Calculated properties

Within r2SCAN+rVV10, cubic RbF (100) on a cubic Na₂S (111) substrate, fit 2 is found to have an ideal work of separation (W_sep) of 0.403 J/m², a shortest interatomic distance across the interface of 2.27 Å and an interface dipole potential of -1.03 eV.

Within r2SCAN meta-GGA, Rb₂Al₂Sb₂O₇ (space group P3̄m1) is found to have an atomic volume of 18.1 Å^3/atom.

ZnCr₂(PO₄)₂ (space group C2/c) was studied in r2SCAN+U, where its N_v at room temperature equals 7.4e+20 cm^-3, its E(VB) − E(VB−1) in the spin channel of the valence-band maximum equals 0.00 eV and its splitting between the highest spin-up and highest spin-down valence states equals 0.51 eV.

Mg₃Mo (space group P4/nmm) was studied in r2SCAN meta-GGA, where its atomic volume equals 20.7 Å^3/atom.

Ni7AlSb2P2 (space group I4/mmm) was studied in r2SCAN meta-GGA, where its average QTAIM atomic volume of Ni equals 12.8 Å^3, its average QTAIM atomic volume of Al equals 5.3 Å^3, its average QTAIM atomic volume of Sb equals 21.7 Å^3 and its average QTAIM atomic volume of P equals 17.4 Å^3.

Within r2SCAN meta-GGA, GdRuGe (space group Pnma) is found to have a DOS at E_F of 0.60 per eV per atom.

Within r2SCAN with HSE06 band edges, La replacing Ca in Sr₂CaO₃ (space group P3̄m1) (in the growth limit that most favours this defect) (remark: further charges may be stable) is found to have an E_form (E_F at midgap) of -1.69 eV.

Hf₃Ni₄Sb₄ (space group I4̄2m) was studied in r2SCAN shifted to the HSE06 gap, where its calculated absorption edge offset above E_g equals 0.50 eV, its absorption threshold for vertical transitions at α = 10 μm⁻¹ equals 1.68 eV, its α at 589 nm (direct transitions only) equals 37 per μm and its ideal PCE at 0.5 μm absorber thickness (direct transitions only) equals 17.8 %.

Within r2SCAN meta-GGA, NbV₂C (space group Cmcm) is found to have a T_c assuming an effective Coulomb repulsion μ* of 0.10 of 0.00 K and a T_c assuming an effective Coulomb repulsion μ* of 0.16 of 0.00 K.

Sr3GdCoO6 (space group R-3c) was studied in r2SCAN+U, where its formation energy per atom equals -2.85 eV atom⁻¹.

Rb3TlIn2O6 (space group C2/m) was studied in r2SCAN meta-GGA, where its average on-site harmonic force constant for rubidium equals 61 N/m, its average on-site harmonic force constant for thallium equals 191 N/m, its average on-site harmonic force constant for indium equals 215 N/m and its average on-site harmonic force constant for oxygen equals 125 N/m.

A (101̄0) slab of YFeCo₃B (space group P6/mmm) (outermost layer Y₂Co₂, subsurface FeB) was studied in r2SCAN meta-GGA, where its workfunction equals 3.67 eV.

orthorhombic perovskite KNbO₃ was studied in CHGNet 0.3.0 (machine-learned potential), where its atomic volume equals 13.7 Å^3/atom. When KNbO3 (Amm2) is measured, the volume is 12.94 Å³/atom (diffraction).

The (001) surface of Ba3Er2O5Cl2 (space group I4/mmm) (ending in Cl over Ba) was studied in r2SCAN meta-GGA (remark: 4f levels left out), where its mean tensile surface stress (τ_11 + τ_22)/2 equals 0.4 N/m.

Within r2SCAN meta-GGA, Hf₂NiAl₃ (space group P6₃/mmc) is found to have a saturation magnetization of 0.16 T and a Fermi-level spin polarization of -24 %.

Within r2SCAN meta-GGA, Hf2PtGe2 (space group C2/m) is found to have a DOS(E_F) (with SOC) of 0.27 per eV per atom.

Interstitial H in BaCuSeF (space group P4/nmm) was studied in r2SCAN with HSE06 band edges, where its number of unpaired electrons in the +1 charge state equals 0.00, its number of unpaired electrons in the 0 charge state equals 1 and its number of unpaired electrons in the -1 charge state equals 0.00.

Within r2SCAN+rVV10 with HSE06 band edges, Ni replacing W in ordered W₀.₅Mo₀.₅S₂ (space group Amm2) (in the growth limit that most favours this defect) is found to have an E_form (E_F at midgap) of 2.83 eV.

Within DFT (PBEsol), Mg₃Rh₂PdIn₃ (space group P6̄2m) is found to have an elastic stiffness c33 of 131.8 GPa, an elastic stiffness c44 of 43.39 GPa, a Poisson's ratio (Voigt–Reuss–Hill average) of 0.322, a longitudinal sound velocity v_l (polycrystalline) of 4.535 km/s, a polycrystalline shear wave velocity of 2.323 km/s and a θ_D^el of 298.9 K.

Cu₃AuSn₂ (space group P3̄m1) was studied in r2SCAN meta-GGA, where its atomic volume equals 16.5 Å^3/atom.

Within r2SCAN+U, Y₂MgMnO₆ (space group P2₁/c) (temperature: 600 K) is found to have a median MFP of heat-carrying phonons of 25 nm, a median speed of heat-carrying phonons of 3.8 km/s and a τ_median of heat-conducting phonons of 4.6 ps.

A vacant Ba site in Ba₃Ti₂O₇ (space group Fmm2) (Wyck. 8c, x/a = 0, y/b = 0.18, z/c = 0.0) was studied in HSE06 hybrid DFT (remark: further charges may be stable), where its (2-/0) defect level above the top of the valence band equals 0.85 eV and its (2-/0) defect level below the bottom of the conduction band equals 3.02 eV.

F replacing S in ordered MgTe₀.₇₅S₀.₂₅ (space group Pmn2₁) was studied in r2SCAN+rVV10 with HSE06 band edges, where its E_ZPL (hole capture, initial charge 0) equals 2.23 eV, its reorganization energy for hole capture by the q = 0 defect equals 0.95 eV, its luminescence peak if a centre of charge 0 captures a hole radiatively equals 1.28 eV and its emission FWHM at room temperature for hole capture in charge state 0 equals 0.54 eV.

Within r2SCAN+U, IrMoO₆ (space group Pn3̄) is found to have an atomic volume of 12.6 Å^3/atom.

A neutral vacant Ni site in ordered NiGe₀.₁₂₅Si₀.₈₇₅ (space group P1̄) was studied in r2SCAN meta-GGA, where its vacancy-induced change in total magnetic moment equals 0.00 Bohr magnetons.

KLiWS₄ (space group P2₁/m) was studied in r2SCAN+rVV10 shifted to the HSE06 gap, where its static index of refraction (electronic only) equals 2.29, its high-frequency dielectric constant ε_∞ equals 5.26, its RI at 589 nm equals 2.50, its birefringence Δn at long wavelengths equals 0.084, its birefringence at 589 nm equals 0.130 and its absorption threshold for vertical transitions at α = 1 μm⁻¹ equals 2.83 eV.

Within r2SCAN and r2SCAN+rVV10, ZnIn3AsTe4 (space group P1) is found to have a refractive index with the optical electric field at polar angle 7° from the z-axis and azimuthal angle 163° from the x-axis of 3.049, a refractive index with the optical electric field at polar angle 83° from the z-axis and azimuthal angle −25° from the x-axis of 3.065 and a refractive index with the optical electric field at polar angle 89° from the z-axis and azimuthal angle 65° from the x-axis of 3.079.

Within r2SCAN meta-GGA, Al₅O₆(BO₃) (space group Cmc2₁) is found to have a c-axis electron effective mass of 0.48 m_e, an electron m* (∥ b) of 0.50 m_e and an electron mass parallel to the a-axis of 0.52 m_e.

Within r2SCAN meta-GGA, HfMn₂Ge₂ (space group I4/mmm) is found to have a plasma frequency of 4.23 eV, a v_F,rms of 4.85 ×10⁵ m/s, a λ × ρ_0 of 14.6 ×10⁻¹⁶ Ω m², a min. plasma freq. of 3.83 eV, a ħω_p (max) of 4.94 eV and a ρ × λ (best axis) of 12.2 ×10⁻¹⁶ Ω m².

KCuTe (space group P6₃/mmc) was studied in BEEF-vdW, where its atomic volume equals 30.5 Å^3/atom. Measurements on it find a volume of 28.57 Å³/atom (diffraction).

Within r2SCAN meta-GGA, Sm₃Os (space group Pnma) is found to have an interband ε_2 at 0.5 eV of 73, an interband ε_2 at 0.75 eV of 55, an interband ε_2 at 1 eV of 41, an interband ε_2 at 1.25 eV of 27, an interband ε_2 at 1.5 eV of 23 and an interband ε_2 at 2 eV of 22.

Ca₈AgSn₂ (space group C2/m) was studied in r2SCAN meta-GGA, where its reflection dip wavelength λ_dip equals 480 nm and its R_min at the reflectivity dip equals 45 %.